Computed values

Cu1 Ge2 Rh1 Y1 (space group I-4m2, No. 119) / r2SCAN / resistivity times mean free path along worst axis 14.0 ×10⁻¹⁶ Ω m²
lithium (110) [Im-3m] grown on manganese bismuth (10-10) [P6_3/mmc] / r²SCAN+rVV10 / work of separation 1.67 J/m² / shortest distance across 2.83 Å / contact potential -1.16 eV
In1 S1 Se1 Y1 (space group P-6m2, No. 187) / r²SCAN+SOC (remark: The undoped crystal's own electrons and holes change the coefficient by 10 μV/K or more up to 10¹⁸ per cm³ at 900 K, and the second set's often at heavier doping and lower temperature too. Those values hang on the gap, and on giving electrons and holes the same relaxation time. r2SCAN usually makes a gap too narrow. HSE06 gives these bands a gap of 1.16 eV) / undoped carriers of each sign (600 K) 4.9e+15 per cm³ / undoped carriers of each sign (900 K) 2.2e+17 per cm³
B4 Rh4 Y1 (space group P4_2/nmc, No. 137) / r2SCAN / nearest neighbours (B–B) 1.81 Å / nearest neighbours (Rh–B) 2.19 Å / nearest neighbours (Y–Rh) 2.94 Å
Nb1 Sb1 Zr1 (space group Pnma, No. 62), neutral vacant antimony site (Va_Sb), 24-atom supercell / SOGGA11 / density of states within about 0.4 eV of the Fermi level 0.633 states/eV per atom
zinc-blende GaAs (space group F-43m), Cu on Ga's site next to a vacancy of As / r2SCAN / transition level above valence band (+1/-1) 0.28 eV
SrCa2I6 (space group C2/m) / r²SCAN+rVV10 / calculated band gap 3.9 eV
Ca1 Cu1 Te3 Y1 (space group P2_1/m, No. 11), conduction-band electrons / r²SCAN+SOC (remark: The undoped crystal's own electrons and holes change the coefficient by 10 μV/K or more up to 10¹⁸ per cm³ at 600 K and up to 10¹⁹ at 900 K, and the second set's often at heavier doping and lower temperature too. Those values hang on the gap, and on giving electrons and holes the same relaxation time. r2SCAN usually makes a gap too narrow. HSE06 gives these bands a gap of 0.92 eV) / highest power factor over relaxation time (300 K) 5.8 ×10¹⁰ W/(m K² s) / highest power factor over relaxation time (600 K) 11 ×10¹⁰ W/(m K² s) / highest power factor over relaxation time (900 K) 17 ×10¹⁰ W/(m K² s)
In3 Pd12 Ta1 (space group P4/mmm, No. 123) / r2SCAN / bulk modulus 171 GPa
In3 Mg1 Pd12 (space group P4/mmm, No. 123) / r2SCAN / reflectance (450 nm) 61 % / reflectance (550 nm) 66 % / reflectance (633 nm) 64 % / reflectance (650 nm) 64 %
Bi7 O18 Ta3 (space group P1, No. 1), interstitial hydrogen atom (H_i) / derived from HSE06, and from the study of a defect (r²SCAN, against HSE06's band edges) / formation energy of H⁺ at hydrogen's donor level 1.32 eV
niobium diselenide (NbSe2) (space group P6_3mc, No. 186) / GFN1-xTB (tight binding) / volume 17 Å³/atom [experimental value: NbSe2 (P-6m2): volume = 21.56 Å³/atom (diffraction)]